Within DFT-PBEsol, In6WO12 [R-3] (-1.5% biaxial strain in the (11-20) plane) is found to have an energy difference ΔE with respect to the unstrained lattice of 4.675 meV per atom and an average in-plane normal stress (+ tensile, − compressive) of -3.818 GPa.
Sb2O2S [P21/m] was studied in r2SCAN+rVV10 (remark: has imaginary modes), where its softest phonon mode frequency (negative if unstable) equals -105 cm^-1, its maximum phonon frequency equals 672 cm^-1 and its maximum longitudinal phonon frequency at the Gamma point equals 659 cm^-1.
Within DFT-r2SCAN, amorphous HfO2 with a Cu3Ga metal gate (remark: a learned potential made the glass) is found to have a vacuum work function of the separated metal slab of 4.333 eV and a work of separation W_sep without relaxation of 1.002 J m⁻².
Ba3SrRh2O9 [P-3m1] was studied in DFT-r2SCAN, where its Bader partial charge averaged over Ba sites equals 1.60 e, its Bader partial charge averaged over Sr sites equals 1.56 e, its Bader partial charge averaged over Rh sites equals 1.80 e and its Bader partial charge averaged over O sites equals -1.11 e.
Within r2SCAN shifted to the HSE06 gap, FrK2Sc(PO4)2 [P-3m1] is found to have an E_onset (direct absorption, α = 1/μm) of 6.37 eV, a calculated absorption onset energy minus bandgap of 0.21 eV, an E_onset (direct absorption, α = 10/μm) of 6.68 eV, a direct-transition absorption coefficient α(589 nm) of 0.00 per μm and a theoretical maximum power conversion efficiency of a 0.5 μm thick solar cell from direct absorption of 0.0 %.
Cs3NaCr2Br9 [P-3m1] was studied in r2SCAN+U+rVV10, where its ΔEf equals -1.5 eV atom⁻¹.
Within DFT-r2SCAN, Ca2Cu3Ga [P6_3/mmc] is found to have an absorption cross section per unit volume of a small sphere in water from 400 to 700 nm of 24 μm²/μm³ and an absorption cross section per unit volume of a small sphere in water from 700 to 1350 nm of 5.4 μm²/μm³.
Within r2SCAN+U, B1 MnO is found to have a vibrational free energy at 50 K of 49 meV per atom, a vibrational free energy at 100 K of 48 meV per atom, a vibrational free energy at 200 K of 37 meV per atom, a vibrational free energy at 298 K of 18 meV per atom, a vibrational free energy at 600 K of -82 meV per atom and a vibrational free energy at 1000 K of -272 meV per atom.
CoNiZnSn [F-43m] was studied in DFT (LDA) (remark: doubtful: it includes the strain energy of another functional's geometry), where its ΔEf equals -0.2 eV atom⁻¹.
YMg3Rh4 [P4/mmm] was studied in DFT-r2SCAN (remark: metallic, and in good metals electrons carry most of the heat), where its bulk-to-shear modulus ratio equals 2.08, its compressional wave velocity equals 5.21 km/s, its transverse sound velocity equals 2.82 km/s, its Debye sound velocity vD equals 3.14 km/s, its Debye characteristic temperature equals 371 K and its minimum lattice contribution to the thermal conductivity equals 0.95 W/(m·K).
Within DD-r2SCANH, low-pressure Mg3BN3 is found to have a DD-r²SCANH direct–fundamental gap difference Eg,dir − Eg of 0.00 eV.
Within DFT-r2SCAN, Li2SrSiSe4 [I-42m] is found to have an ε∞ (r2SCAN) of 4.94.
Within r2SCAN with spin–orbit coupling, MgNb2O4 [Pbcm] is found to have an intrinsic conductivity per unit relaxation time (σ/τ) at T = 900 K of 0.00092 ×10¹⁸ per Ω m s.
When AlWO4 (C2/m) is measured, the density is 7.69 g/cm³ (single crystal). Within r2SCAN+U, AlWO4 [Pmn2_1] is found to have a D_calc of 7.00 g/cc and an energy above the convex hull of competing phases of 123 meV per atom.
Experimentally, ThGeS (I4/mmm) has a volume of 22.18 Å³/atom (diffraction). Within DFT-r2SCAN, ThGeS [I4/mmm] is found to have an average volume per atom of 23 Å³ per atom.
MgFe4Ge6 [I-42m] was studied in DFT-r2SCAN, where its electric field gradient (EFG) Vzz at magnesium nuclei equals 1.63 ×10²¹ V/m², its Mg-site field-gradient asymmetry parameter equals 0.21, its absolute value of the nuclear quadrupole coupling constant of magnesium equals 7.86 MHz, its highest Mg NQR frequency equals 2.34 MHz, its electric field gradient (EFG) Vzz at iron nuclei equals 2.41 ×10²¹ V/m² and its Fe-site field-gradient asymmetry parameter equals 0.01.